Computed values

We ran DFT-r2SCAN on W5NiIr4 (space group P4/mmm) and found that its formation energy relative to the convex hull is 59 meV per atom, its cohesive energy is 7.49 eV/atom, its D(EF) is 0.53 per eV per atom, its band value of the electronic specific heat coefficient is 12.4 mJ/(mol K²), its density ρ is 19.93 g/cm³ and its formation energy per atom including spin-orbit coupling is -0.186 eV/atom. When a-Fe0.4B0.3Co0.3 is calculated with DFT-r2SCAN (remark: a learned potential made the glass), the phonon contribution to the entropy at 300 K is 2.72 k_B per atom and the zero point energy EZP is 55.0 meV per atom. Experiment gives FeLiO2 (alloy, Fm-3m) a standard entropy of 75.32 J/(mol K) (298.15 K, National Bureau of Standards selected value). When t-FeLiO2 (space group Pna2_1, #33) is calculated with r2SCAN+U, the vibrational entropy S_vib at T = 50 K is 2.8 J/(mol K), the vibrational entropy S_vib at T = 100 K is 13.2 J/(mol K), the vibrational entropy S_vib at T = 200 K is 40.4 J/(mol K), the vibrational entropy S_vib at T = 298 K is 66.4 J/(mol K), the vibrational entropy S_vib at T = 600 K is 125.2 J/(mol K) and the vibrational entropy S_vib at T = 1000 K is 173.6 J/(mol K). We ran DFT-r2SCAN on Al2ZrSc5 (space group Pbam, #55) and found that its formation energy relative to the convex hull is 42 meV per atom, its cohesive energy is 4.38 eV/atom, its D(EF) is 0.94 per eV per atom, its band value of the electronic specific heat coefficient is 17.68 mJ/(mol K²) and its density ρ is 3.56 g/cm³. When Al2AgTa (space group P4/mmm, #123) is calculated with DFT-r2SCAN, the formation energy relative to the convex hull is 137 meV per atom, the cohesive energy is 4.63 eV/atom, the D(EF) is 0.24 per eV per atom, the band value of the electronic specific heat coefficient is 2.24 mJ/(mol K²), the density ρ is 8.85 g/cm³ and the formation energy per atom including spin-orbit coupling is -0.128 eV/atom. When Al3FeSr2O8 (space group P2_1, #4) is calculated with r2SCAN+U, the constant-volume heat capacity at 50 K is 45 J/(mol K), the constant-volume heat capacity at 100 K is 109 J/(mol K), the constant-volume heat capacity at 200 K is 197 J/(mol K), the constant-volume heat capacity at 298 K is 251 J/(mol K), the constant-volume heat capacity at 600 K is 316 J/(mol K) and the constant-volume heat capacity at 1000 K is 336 J/(mol K). We ran DFT-r2SCAN on the Pt5Al3 crystal and found that its excess volume relative to the pure elements is -6.42 %, its heat of formation (ΔH_form) is -741.20 kJ/mol, its energy with respect to the most stable combination of other phases is -2.48 kJ/mol, its E-modulus is 195.900 GPa, its K is 220.0 GPa and its polycrystalline shear modulus is 72.5 GPa. We ran DFT-r2SCAN on Cu10Sn3 with Zn on 2 of 6 Sn sites and found that its excess volume relative to the pure elements is -6.08 %, its heat of formation (ΔH_form) is -0.0081 eV/atom and its energy with respect to the most stable combination of other phases is 0.0246 eV/atom. When non-crystalline Si0.51Ta0.31Hf0.18O2.155 is calculated with r2SCAN+rVV10 (remark: a learned potential made the glass), the phonon contribution to the entropy at 300 K is 2.14 k_B per atom and the zero point energy EZP is 86.8 meV per atom. When Ir2Ca3Si4 (space group C2/m, #12) is calculated with DFT-r2SCAN, the formation energy relative to the convex hull is 68 meV per atom, the cohesive energy is 5.12 eV/atom, the D(EF) is 0.44 per eV per atom, the band value of the electronic specific heat coefficient is 9.27 mJ/(mol K²), the density ρ is 5.82 g/cm³ and the formation energy per atom including spin-orbit coupling is -0.762 eV/atom. We ran DFT-r2SCAN on minrecordite CaZnC2O6 and found that its vibrational entropy S_vib at T = 50 K is 10 J/(mol K), its vibrational entropy S_vib at T = 100 K is 43 J/(mol K), its vibrational entropy S_vib at T = 200 K is 114 J/(mol K), its vibrational entropy S_vib at T = 298 K is 171 J/(mol K), its vibrational entropy S_vib at T = 600 K is 299 J/(mol K) and its vibrational entropy S_vib at T = 1000 K is 411 J/(mol K). We ran DFT-r2SCAN on ZnYGe (space group P6_3/mmc, #194) and found that its formation energy relative to the convex hull is 0.0 meV per atom, its cohesive energy is 3.93 eV/atom, its D(EF) is 0.18 per eV per atom, its band value of the electronic specific heat coefficient is 1.26 mJ/(mol K²) and its density ρ is 6.24 g/cm³.